Computed values

Y₂Au₃Al₅ in Cmc2₁, #36 was studied in r²SCAN, where its Y-4d N(E_F) per eV per Y atom equals 0.51, its Au-5d N(E_F) per eV per Au atom equals 0.052 and its Al-3p N(E_F) per eV per Al atom equals 0.23. Within optB88-vdW, Li₂ZrCl₆ (lithium hexachlorozirconate) in R3̄, #148 is found to have a cell volume per atom of 22 A^3/atom. Within r²SCAN, SrPd5 in P6/mmm is found to have an abs. cross section per particle volume (small sphere in water, 400–700 nm) of 20 μm²/μm³ and an abs. cross section per particle volume (small sphere in water, 700–1350 nm) of 4.3 μm²/μm³. Within SevenNet-l3i5 (machine-learned potential), Sc₂TeSe in R3m, #160 (ordered R3m structure with 55% unlike-atom pairs) is found to have a total energy with respect to the R3m configuration with 40% unlike-atom pairs of 11.46 meV atom⁻¹. NaMg₂RhH₈ in P3̄m1, #164 was studied in r²SCAN, where its effective hole mass parallel to the ab plane equals 1.8 m_e and its c-axis hole mass m_h,c equals 2.2 m_e. The (112̄0) face of In₄PAs₃ in R3̄m, #166 (4.0 Å thick layer) was studied in r²SCAN, where its WF equals 4.7 eV. BaCuTe₂Se₄ in I4̄2m, #121 was studied in r2SCAN+rVV10, where its density of states at the Fermi energy equals 0.41 per eV per atom. Within r2SCAN+U+rVV10, CoU₂F₁₀·8H₂O in P2₁/c, #14 is found to have an effective density of states for holes at T = 300 K of 3.7e+21 per cm³, an energy offset ΔE to the next same-spin valence band of 0.00 eV and an energy distance to the opposite-spin VBM of 0.00 eV. Within r2SCAN+rVV10, K₂NdErTe₄ in P2/m, #10 is found to have an electron effective mass along b of 0.40 m_e, a conduction-band effective mass at 4° from the a axis of 0.48 m_e and an electron effective mass along a direction 4° from the reciprocal axis c* of 0.80 m_e. Interstitial hydrogen in Sr₂Zr₃O₈ in C2/m, #12 was studied in r2SCAN with HSE06 band edges, where its transition level (-/+) above E_v equals 4.17 eV and its transition level (-/+) below E_c equals 1.33 eV. Within r²SCAN, CrVS₃ in P2₁/m, #11 (T = 300 K) is found to have a κ_lat of 11 W/m·K, a lattice thermal conductivity κ_pure of isotopically pure material of 11 W/m·K, a lattice thermal conductivity including grain-boundary scattering (100 nm grains) of 6.6 W/m·K, a thermal diffusivity of the lattice of 5.3 mm²/s, a C_V of 2.09 MJ/(m³ K) and a heat-capacity-weighted anharmonic linewidth-to-frequency ratio in percent of 0.80. Within HSE06+D3, Tl₆Se₂S in P3̄, #147 is found to have a B (HSE06) of 24 GPa, an elastic shear modulus μ at the HSE06 level of 10 GPa, a HSE06 Young's modulus of 27 GPa, an average sound velocity of 1.19 km s⁻¹ and a G_min of 6.3 GPa. Within r²SCAN, Ti₆CuSn₂ in P6̄2m, #189 is found to have a net spin moment of 0.0 Bohr magnetons per atom. Within PBE+D3, perovskite KMgF3 in Pm-3m is found to have a static dielectric constant ε_0 of 7. When it is measured, the static permittivity is 5.39 (single crystal, infrared reflectivity at room temperature). Within r²SCAN, V₄Ru₅In in P4/mmm, #123 is found to have an imaginary part of the dielectric constant due to interband transitions at 0.5 eV of 79, an imaginary part of the dielectric constant due to interband transitions at 0.75 eV of 51, an imaginary part of the dielectric constant due to interband transitions at 1 eV of 39, an imaginary part of the dielectric constant due to interband transitions at 1.25 eV of 32, an imaginary part of the dielectric constant due to interband transitions at 1.5 eV of 41 and an imaginary part of the dielectric constant due to interband transitions at 2 eV of 37. Within HSE06+SOC, holes in Bi2Te3-type In2Te3 in R-3m is found to have a thermoelectric power (TEP) at 900 K with doping of 1e+21 per cubic centimetre of 9 μV K⁻¹.